First-principles data

According to r2SCAN, ScPb<sub>2</sub>NbO<sub>6</sub> (space group P4/mmm, no. 123) has a computed band gap E<sub>g</sub> of 1.8 eV. As measured, ScPb2NbO6 (alloy, Pm-3m) has a band gap of 3.2 eV (optical absorption edge). According to r2SCAN+rVV10, the NiPS<sub>3</sub>(001) surface (space group C2/m, no. 12) (top layer 3 S, then P, from the bulk band edges) has a surface ionisation energy of 6.2 eV. In experiments on NiPS3 (C2/m), the surface ionisation energy is 6.2 eV (UV photoelectron spectroscopy). At the AM05 level, NbRhSb (space group F-43m, no. 216) shows a net spin moment of 0.0 μB per atom. At the HSE06 + SOC level, HgZnS<sub>2</sub> (space group Pmn2<sub>1</sub>, no. 31) shows an undoped thermopower at 900 K with ∇T along a of -257 μV K⁻¹, a thermoelectric power of the undoped crystal parallel to the b axis at 900 K of -823 μV K⁻¹ and a thermopower S (undoped, c direction, 900 K) of -604 μV K⁻¹. According to r2SCAN, La<sub>2</sub>Pd<sub>3</sub>AgGe<sub>4</sub> (space group P-4m2, no. 115) has a density of states at the Fermi level of 0.43 per eV per atom. At the r2SCAN level, a-W-Ta-N-Co (29 at.% Ta, 15 at.% N and 10 at.% Co, balance W) (remark: a learned potential made the glass; this method failed its lab check) shows a lattice thermal conductivity at 300 K of 0.52 W m⁻¹ K⁻¹. According to r2SCAN, CaO<sub>2</sub> (space group Immm, no. 71) has an average volume per atom of 13 Å³ per atom. At the HSE06 level, a Sn<sub>As</sub> center in InAsSe<sub>3</sub> (space group Cmc2<sub>1</sub>, no. 36) (remark: further charges may be stable) shows a transition level ε(+/-) measured from the VBM of 0.76 eV and a transition level ε(+/-) measured down from the CBM of 0.46 eV. At the SevenNet-0 (machine-learned potential) level, ZnGaAlS<sub>3</sub>O (space group P1, no. 1) shows an E<sub>f</sub> of -1.1 eV per atom. At the r2SCAN+rVV10 shifted to the HSE06 gap level, C<sub>4</sub>H<sub>8</sub>Br<sub>4</sub>O<sub>2</sub>Sn (space group Pbcn, no. 60) shows a direct-transition absorption onset at α = 1 × 10⁴ cm⁻¹ of 3.39 eV, a computed blueshift of the absorption onset from the bandgap of 0.15 eV, a direct-transition absorption onset at α = 10 × 10⁴ cm⁻¹ of 3.90 eV, an absorption coefficient at 589 nm from direct transitions of 0.00 per μm and a limiting efficiency of a 0.5-micrometre-thick solar cell based on the direct absorption spectrum of 1.8 %. At the PBEsol level, FrAgSnCl5F (space group P1) shows a CBM effective mass of 0.82 m0. According to r2SCAN with the coupling to phonons, LiTi<sub>2</sub>S<sub>4</sub> (space group C2/m, no. 12) has a Sommerfeld coefficient γ (r2SCAN, SOC-corrected where applicable) of 10.03 mJ/(mol K²). According to r2SCAN+rVV10, amorphous aluminum potassium silicon strontium oxide (Al<sub>0.46</sub>K<sub>0.25</sub>Si<sub>0.16</sub>Sr<sub>0.13</sub>O<sub>1.265</sub>) (remark: a learned potential made the glass; this method failed its lab check; its conductivities tend to be low) has a 100 K thermal conductivity by the Allen-Feldman (AF) method of 0.385 W m⁻¹ K⁻¹, a 150 K thermal conductivity by the Allen-Feldman (AF) method of 0.511 W m⁻¹ K⁻¹, a 200 K thermal conductivity by the Allen-Feldman (AF) method of 0.596 W m⁻¹ K⁻¹, a 250 K thermal conductivity by the Allen-Feldman (AF) method of 0.655 W m⁻¹ K⁻¹, a 400 K thermal conductivity by the Allen-Feldman (AF) method of 0.754 W m⁻¹ K⁻¹ and a 500 K thermal conductivity by the Allen-Feldman (AF) method of 0.787 W m⁻¹ K⁻¹. At the r2SCAN+rVV10 level, P63/mmc Ru(0001) on P-6m2 WC(10-10), fit 3 shows a work of interfacial separation of 5.54 J/m², a minimum atom–atom distance between film and substrate of 1.99 Å and a Φ(Ru) − Φ(WC) of -0.526 eV. According to HSE06, a N<sub>O</sub> center in quartz-type BAsO<sub>4</sub> (multiplicity 6, Wyckoff letter c, fractional position 0.13, 0.72, 0.29) has a transition level ε(+/0) measured from the VBM of 1.26 eV, a transition level ε(+/0) measured down from the CBM of 5.30 eV, a transition level ε(0/-) measured from the VBM of 3.35 eV and a transition level ε(0/-) measured down from the CBM of 3.22 eV. According to PBEsol, Ta<sub>2</sub>CN (space group Amm2, no. 38) has a density of states N(E) averaged over approximately E<sub>F</sub> ± 0.4 eV of 0.334 states/eV per atom. At the r2SCAN level, Nb<sub>5</sub>W<sub>5</sub>Mo<sub>2</sub> (space group C2/m, no. 12) shows an absorption cross section per particle volume (C<sub>abs</sub>/V) for a small sphere immersed in water, 400 to 700 nm of 11 μm²/μm³ and an absorption cross section per particle volume (C<sub>abs</sub>/V) for a small sphere immersed in water, 700 to 1350 nm of 4.0 μm²/μm³. At the r2SCAN level, CuPt<sub>2</sub>RhO<sub>6</sub> (space group Cmmm, no. 65) shows a mean on-site interatomic force constant (IFC) for Cu of 99 N/m, a mean on-site interatomic force constant (IFC) for Pt of 631 N/m, a mean on-site interatomic force constant (IFC) for Rh of 408 N/m and a mean on-site interatomic force constant (IFC) for O of 263 N/m. According to r2SCAN+rVV10, C<sub>18</sub>H<sub>16</sub>Cl<sub>4</sub>N<sub>2</sub>O<sub>2</sub> (space group P-1, no. 2) has a splitting of the top two valence bands of 0.26 eV. According to r2SCAN, amorphous aluminum silicon titanium oxide (Al<sub>0.46</sub>Si<sub>0.44</sub>Ti<sub>0.1</sub>O<sub>1.77</sub>) (remark: a learned potential made the glass) has a formation energy of -3.007 eV per atom. At the r2SCAN level, Cu<sub>2</sub>AlBSe<sub>4</sub> (space group I-4, no. 82) shows a static dielectric constant ε<sub>0</sub> of 9. According to r2SCAN+rVV10, La6Sn2NF (space group Fm-3m) has a dip position in the reflection spectrum of 460 nm and a R at the reflectance dip of 42 %. According to r2SCAN, Cu<sub>4</sub>HfS<sub>4</sub> (space group I-42m, no. 121) (remark: signs depend on the cell's orientation) has an electronic term of the EO tensor element r<sub>41</sub> of 3.54 pm/V and an electronic term of the EO tensor element r<sub>63</sub> of 3.45 pm/V. According to SevenNet-l3i5 (machine-learned potential), a Br<sub>S</sub> center in Cd<sub>4</sub>HgSTe<sub>4</sub> (space group R3m, no. 160) (1 in every 4 substituted) has an energy of substitution of -0.4 eV.